Computed values

hexagonal WTiZnBa3O9 (P63mc) (at 600 K) was studied in DFT (r2SCAN), where its frequency at 50% cumulative lattice thermal conductivity for 100 nm grains equals 60 1/cm and its frequency at 90% cumulative lattice thermal conductivity for 100 nm grains equals 294 1/cm.
A randomly substituted solid solution of CdSi0.625Ge0.375As2 (I-42d) was studied in r²SCAN+rVV10, where its enthalpy of formation equals -0.2 eV per atom.
Within r²SCAN+rVV10, rhombohedral La8GeSe4S3 (R-3m) is found to have a plasma energy of 3.30 eV, a root-mean-square Fermi velocity of 5.14 ×10⁵ m/s, an interconnect figure of merit ρλ of 24.7 ×10⁻¹⁶ Ω m², a min. plasma freq. of 2.74 eV, a ħω_p (max) of 3.55 eV and a ρλ along the most favorable axis of 21.7 ×10⁻¹⁶ Ω m².
tetragonal AgPdZr (I4mm) was studied in DFT-PBEsol, where its incompressibility equals 150 GPa.
rhombohedral Ba2NCl (R-3m) was studied in r²SCAN+rVV10, where its Ba–N nearest-neighbor distance equals 2.78 angstrom and its Ba–Cl nearest-neighbor distance equals 3.30 angstrom.
orthorhombic HfCs2Br2Cl3I (Fmm2) was studied in vdW-DF-cx (remark: doubtful), where its average electron effective mass equals 1.40 mₑ.
Gd5O4(SeO3)2Br3 (C2/m) was studied in DFT (r2SCAN), where its root mean square displacement (RMSD) of Br along the crystallographic a axis at 298 K equals 0.151 angstrom, its RMS atomic displacement (Br, b axis, 298 K) equals 0.142 angstrom, its rms displacement of Br along c at 298 K equals 0.103 angstrom, its root mean square displacement (RMSD) of O along the crystallographic a axis at 298 K equals 0.098 angstrom, its RMS atomic displacement (O, b axis, 298 K) equals 0.124 angstrom and its rms displacement of O along c at 298 K equals 0.124 angstrom.
Within DFT (r2SCAN), monoclinic Nb4CN (C2/m) is found to have a perceptual lightness L* of 77, an a* of -1, a b* of 0.00 and a C*_ab of 1.
Ta4NbB6 (Cmmm) was studied in DFT (r2SCAN), where its 450 nm reflectance equals 47 %, its 550 nm reflectance equals 52 %, its 633 nm reflectance equals 56 % and its 650 nm reflectance equals 57 %.
monoclinic Mg(ClO3)2·2H2O (P21/c) was studied in r²SCAN+rVV10, where its single-crystal elastic constant C11 equals 34.4 GPa, its single-crystal elastic constant C12 equals 15.8 GPa, its single-crystal elastic constant C13 equals 13.9 GPa, its single-crystal elastic constant C22 equals 37.2 GPa, its single-crystal elastic constant C23 equals 25.0 GPa and its single-crystal elastic constant C33 equals 64.1 GPa.
Within DFT-PBEsol, orthorhombic Pb2CaTe3 (Immm) (-1% uniaxial strain along [010]) is found to have a hole effective mass (harmonic mean over directions) of 0.148 mₑ, an energy difference ΔE with respect to the unstrained lattice of 1.312 meV atom⁻¹ and a uniaxial tensile stress (negative in compression) of -1.233 GPa.
tetragonal WAl2O6 (P42/mnm) was studied in GW (G0W0 from r²SCAN), where its theoretical VBM–CBM gap equals 3.5 eV.
SnPbGe4S2Te4 (Cm) was studied in DFT (r2SCAN) (remark: without LO-TO splitting), where its highest optical phonon frequency at Γ equals 219 1/cm.
Within r²SCAN+rVV10, CoSi2(111) on CuGaSe2(101) (remark: this method failed a lab check: work of separation) is found to have a work of separation W_sep of 1.25 J/m².
cubic SnPuRa2O6 (Fm-3m) was studied in r²SCAN+U, where its Sn–O nearest-neighbor distance equals 2.08 angstrom, its Pu–O nearest-neighbor distance equals 2.23 angstrom and its Ra–O nearest-neighbor distance equals 3.05 angstrom.
Experiment gives C28H16N2 (C2/c) at ambient pressure a volume of 10.38 Å³/atom (190 K, diffraction). Within r²SCAN+D4, monoclinic C28H16N2 (C2/c) (at 6 GPa) is found to have an average volume per atom of 8 Å³ per atom.
monoclinic calcium titanium silicate (C2/c) was studied in DFT (r2SCAN), where its average partial charge on calcium by Bader partitioning equals 1.64 e, its average partial charge on titanium by Bader partitioning equals 2.40 e, its average partial charge on silicon by Bader partitioning equals 3.31 e and its average partial charge on oxygen by Bader partitioning equals -1.47 e.
monoclinic C12H14N2O8S2 (P21/c) was studied in r²SCAN+rVV10, where its energy above the hull (EAH) equals 301 meV atom⁻¹, its cohesive energy equals 4.69 eV per atom and its theoretical density equals 1.75 g/cm3.
Within DFT (r2SCAN), orthorhombic TaPaIn2O8 (Cmmm) is found to have an energy above the hull (EAH) of 30 meV atom⁻¹, a cohesive energy of 6.28 eV per atom, a theoretical density of 8.05 g/cm3 and a ΔH_f (incl. SOC) of -2.801 eV per atom.
Within r²SCAN+U, monoclinic CrCs2P3O10 (P21/c) is found to have a mean Bader atomic volume of cesium of 37.4 Å³, a mean Bader atomic volume of chromium of 7.7 Å³, a mean Bader atomic volume of phosphorus of 2.9 Å³ and a mean Bader atomic volume of oxygen of 16.6 Å³.
monoclinic Ho2Te4O11 (C2/c) was studied in DFT (r2SCAN), where its electron DOS effective mass equals 4.6 mₑ, its effective density of states in the conduction band at 300 K equals 2.4e+20 cm^-3, its energy distance from the lowest conduction band to the next equals 0.00 eV, its effective mass of holes equals 2.4 mₑ, its m*_DOS,h equals 2.8 mₑ and its effective density of states in the valence band at 300 K equals 1.2e+20 cm^-3.
Within r²SCAN+U, huntite-type erbium iron borate (R32) (remark: 4f levels left out; 4f moments left out) is found to have a bandgap pressure coefficient α_P of 14.5 meV/GPa, a theoretical band gap volume deformation potential of -2.56 eV, a theoretical dE_g^dir/d ln V of -2.58 eV, a relative change in magnetic moment per unit volumetric strain, (dM/M)/(dV/V) of 0.03 and an incompressibility K of 176 GPa.
Within r²SCAN shifted to the HSE06 gap, trigonal SnScLiF6 (P312) is found to have an optical absorption edge at 1 μm⁻¹ (direct transitions only) of 5.84 eV, a theoretical onset energy in excess of the band gap E_g of 0.16 eV, an optical absorption edge at 10 μm⁻¹ (direct transitions only) of 5.85 eV, a direct optical absorption coefficient α at λ = 589 nm of 0.00 per μm and a limiting efficiency of a 0.5-micrometre-thick solar cell based on the direct absorption spectrum of 0.0 %.
Within r²SCAN+SOC, Ag3SbS2Te2 (C2) (remark: doubtful: it includes the strain energy of another functional's geometry) is found to have an enthalpy of formation of -0.1 eV per atom.